{"formula": "K2CuAs", "sg": "#63", "xc": "a constant relaxation time in r2SCAN with spin-orbit coupling", "thermoelectric power for 10²¹ electrons/cm³ at 600 K assuming a constant relaxation time [μV/K]": -64, "Seebeck coefficient at 600 K and a hole concentration of 10²¹ cm⁻³ in the constant relaxation time approximation [μV/K]": 175}
{"formula": "tetragonal spinel FeCr2O4", "xc": "r²SCAN", "cell volume per atom [Å^3/atom]": 10.4, "experimental value": "FeCr2O4 (Fd-3m): volume 10.50 Å³/atom (diffraction)"}
{"formula": "TiSi3C4", "sg": "#156", "case": "neutral native Ti interstitial (Ti_{i}), supercell size: 32 atoms, reference: pure elements", "xc": "SevenNet-0 (machine-learned potential)", "ΔEf [eV]": 1.54}
{"formula": "NaNbMoO6", "sg": "#146", "xc": "r²SCAN", "density [g/cm3]": 4.44, "formation energy ΔEcp relative to the most competing phases [meV/atom]": 51, "cohesive energy per atom [eV atom⁻¹]": 5.78}
{"formula": "zinc-blende ZnSe", "case": "+1.5% (001) biaxial strain, out-of-plane dimension fixed", "xc": "AM05", "effective mass of electrons [m₀]": 0.09, "experimental value": "unstrained ZnSe (zincblende, F-43m): electron mass 0.14 m_e (300 K)"}
{"formula": "CdP2O6", "sg": "#15", "xc": "a hybrid's calculation of manganese's light (HSE06 ΔSCF on r2SCAN+U's structure, scaled to measurement)", "Mn²⁺ emission energy [eV]": 2.25}
{"formula": "AgAl3", "sg": "#221", "xc": "WC", "computed VBM–CBM gap [eV]": 0.00}
{"formula": "AgBa2PF2", "sg": "#194", "xc": "BEEF-vdW", "computed minimum direct band gap [eV]": 0.21}
{"formula": "Os5Ir7", "sg": "#148", "case": "ISPIN = 1", "xc": "r²SCAN", "density [g/cm3]": 22.51, "cohesive energy per atom [eV atom⁻¹]": 7.51, "density of states at the Fermi level [per eV per atom]": 0.613}
{"formula": "CsTiBr3", "sg": "P63/mmc", "xc": "SevenNet-0 (machine-learned potential)", "cell volume per atom [Å^3/atom]": 32.7, "experimental value": "volume 32.27 Å³/atom (diffraction)"}
{"formula": "B3NP2", "sg": "#156", "case": "uniaxial strain ∥ [11-20]: +1.5%, transverse dimensions constant", "xc": "GGA-PBEsol", "effective mass of electrons [m₀]": 0.29}
{"formula": "CuAg3Br4", "sg": "#221", "xc": "GFN1-xTB (tight binding)", "cell volume per atom [Å^3/atom]": 23.9}
{"formula": "tetragonal YSF", "xc": "HSE", "magnetization M [Bohr magnetons per atom]": 0.00}
{"formula": "Rb2SiF6", "sg": "Fm-3m", "xc": "HSE", "computed direct gap Eg,dir [eV]": 9.637}
{"formula": "Ag3InSe2I2", "sg": "#115", "xc": "r2SCAN+rVV10", "effective hole mass mh* along the direction of largest mass [m₀]": 1.14, "VB1–VB2 splitting at the VBM [eV]": 0.00, "smallest vertical gap to the next band up among states near the conduction band edge [eV]": 1.68, "minimum splitting between the top two valence bands near the VBM [eV]": 0.00}
{"formula": "GaAlN2", "sg": "R3m", "case": "+1.6% biaxial strain in the (0001) plane", "xc": "PET-MAD-S 1.6 (machine-learned potential)", "cell volume per atom [Å^3/atom]": 11.2}